First-principles data

r²SCAN run on Mg5Pd2Sc4 [P2/m] finished: hyperbolic spectral bandwidth Δ(ħω) = 0.00 eV, mean interband ε″ (800–2500 nm) = 42
SevenNet-0 (machine-learned potential) run on C2Hf3N [P-3m1], strained +1.8% in shear between [0001] and [1-100] finished: lowest ω_opt(Γ) (< 0 if imaginary) = 84.70 cm^-1
LDA run on LiRhSnZr [F-43m], under biaxial strain of -2.25% in the (001) plane, other dimensions fixed finished: strain-induced change in total energy = 17.74 meV atom⁻¹, mean in-plane stress σ∥ (positive = tensile) = -8.279 GPa
r²SCAN run on Ta4MoAs4 [I4/m] finished: N(EF) = 0.30 per eV per atom
r2SCAN+rVV10 run on Br6KLiRe [P-31c] finished: minimum rhenium–bromine bond distance d_min = 2.52 angstrom, minimum lithium–bromine bond distance d_min = 2.69 angstrom, minimum potassium–bromine bond distance d_min = 3.20 angstrom
r²SCAN run on Sc4Hf3O12 [P-1] finished: mean Sc Bader volume = 8.5 Å^3, mean Hf Bader volume = 10.0 Å^3, mean O Bader volume = 13.1 Å^3
HISS run on AsHfP(100) slab [P4/nmm], film 10.7 angstroms in thickness finished: theoretical bandgap energy = 0.0 eV
PET-OMAD-S (machine-learned potential) run on Hg2S3Se3Zn4 [P3m1], ε = +2% along [0001], all other strain components zero finished: strain-induced change in total energy = 3.219 meV atom⁻¹, uniaxial stress σ (positive in tension) = 2.235 GPa
HSE run on CoCrH2O4 [P-3m1] finished: theoretical smallest valence-to-conduction band separation at the same k-point = 3.77 eV
r2SCAN+U run on CaMnP2O7 (calcium manganese pyrophosphate) [P-1], temperature: 600 K finished: lattice thermal conductivity κL = 1.6 W/m-K, lattice thermal conductivity κ_pure of isotopically pure material = 1.6 W/m-K, polycrystalline lattice thermal conductivity (100 nm grain size) = 1.5 W/m-K, phonon thermal diffusivity = 0.51 mm²/s, volumetric heat capacity at constant volume = 3.04 MJ/(m³ K), heat-capacity-weighted anharmonic phonon linewidth as a percentage of frequency = 6.2
r2SCAN+U run on Cs2Cu3F12Zr [R-3m] finished: distance to the convex hull = 5 meV atom⁻¹, mass density = 4.26 g/cc
r2SCAN + SOC run on BiCs5O [Immm] finished: valence-band spin splitting = 0.00 meV, valence-band spin-splitting coefficient α = 0.00 eV Å, SOC-induced conduction-band spin splitting = 0.00 meV, conduction-band spin-splitting coefficient α = 0.00 eV Å
r2SCAN+rVV10 run on EuKPS4 [Pnma] finished: V/N = 25 Å³/atom; vs experiment: volume 25.82 Å³/atom (168 K, diffraction)
DD-RSH-CAM run on MgO3Sn2 [Pnma], oxygen vacancy, 4c site (0.09, 0.25, 0.05) (remark: further charges may be stable) finished: (2+/1+) level relative to the valence band maximum = 0.58 eV, (2+/1+) level's depth below the conduction band minimum = 1.31 eV, (1+/0) level relative to the valence band maximum = 0.88 eV, (1+/0) level's depth below the conduction band minimum = 1.01 eV
r²SCAN run on Ag2Ga6Zn [C2/m] finished: reflectance (λ = 450 nm) = 81 %, reflectance (λ = 550 nm) = 79 %, reflectance (λ = 633 nm) = 80 %, reflectance (λ = 650 nm) = 80 %
rVV10 run on C8H6N2S6 [P21/c], pressurized to 1.5 GPa (remark: without LO-TO splitting) finished: top zone-centre optical mode = 3089 cm^-1
r2SCAN shifted to the HSE06 gap run on As2GeLi2 [P21/c] finished: static index of refraction (electronic only) = 3.15, clamped-ion dielectric permittivity ε(∞) = 9.94, n(589 nm) = 4.08, zero-frequency electronic birefringence Δn(0) = 0.495, birefringence Δn at 589 nm = 0.960, threshold energy for direct absorption of 1 per micrometer = 1.68 eV
r²SCAN run on Y2PtAs2 [P63mc] finished: minimum platinum–arsenic bond distance d_min = 2.46 angstrom, minimum yttrium–arsenic bond distance d_min = 2.95 angstrom
MS-B86bl run on FMoTe2 [R-3m], in the unit cell of CrTe2F finished: magnetization M = 0.4 μ_B/atom
r2SCAN+rVV10 run on Na2CrU2Se6 [C2/m] finished: minimum chromium–selenium bond distance d_min = 2.61 angstrom, minimum uranium–selenium bond distance d_min = 2.82 angstrom, minimum sodium–selenium bond distance d_min = 2.96 angstrom
HSE06 + SOC run on junction between Ge and In0.25Ga0.75As, pseudomorphic on GaAs(110) finished: barrier height for holes going from Ge to In0.25Ga0.75As = 0.431 eV, theoretical Eg(Ge) = 0.711 eV, theoretical Eg(In0.25Ga0.75As) = 0.976 eV
r²SCAN run on LaNiPtGa2 [P4/nmm], (001) surface, ending in half a plane of La over Ga finished: WF = 2.3 eV
GGA-PBEsol run on HfV6P4 [P-6m2], on the lattice of HfCr6P4 finished: B0 = 297 GPa
r²SCAN run on FeIn3Rh4 [P4/mmm] finished: second-order elastic constant C11 = 268 GPa, second-order elastic constant C12 = 120 GPa, second-order elastic constant C13 = 157 GPa, second-order elastic constant C33 = 221 GPa, second-order elastic constant C44 = 94.7 GPa, second-order elastic constant C66 = 86.0 GPa
r²SCAN run on ZnN6 [C2] (remark: doubtful) finished: average electron effective mass = 1.38 m_e
r2SCAN+rVV10 with HSE06 band edges run on Cs2PbCl6(111) on top of CeO2(111) finished: barrier height for holes going from Cs2PbCl6 to CeO2 = -1.30 eV, barrier height for electrons going from CeO2 to Cs2PbCl6 = -2.36 eV
r²SCAN run on BaGa(PO4)2 [P-3] finished: Curie temperature (Tc) = 122 K, mean-field critical temperature = 157 K, asymptotic Curie temperature = 157 K, magnon energy bandwidth = 308 meV
r²SCAN run on Ni3Ti7 [P4/mmm] finished: E_f = -0.2 eV atom⁻¹
r²SCAN run on Cd4O3S [I-42m], (103) surface finished: surface energy σ = 0.8 J m⁻²
r2SCAN+rVV10 run on NbCo2As3 [P-6m2] finished: mass density = 8.17 g/cc, E_hull (compound itself excluded from the hull) = 32 meV atom⁻¹, cohesive energy = 4.72 eV atom⁻¹, DOS at EF = 0.55 per eV per atom
r2SCAN+D3(BJ)-ATM run on In3O8ScZn2 [R-3m] finished: lowest ω_opt(Γ) (< 0 if imaginary) = 78.25 cm^-1, mean clamped-ion dielectric constant = 4.143, static refractive index n(0) averaged over directions = 2.035
r²SCAN run on RhSc2Si2 [C2/m] finished: Sc 3d projected DOS at the Fermi level (states/eV per Sc atom) = 0.73, Rh 4d projected DOS at the Fermi level (states/eV per Rh atom) = 0.44, Si 3p projected DOS at the Fermi level (states/eV per Si atom) = 0.20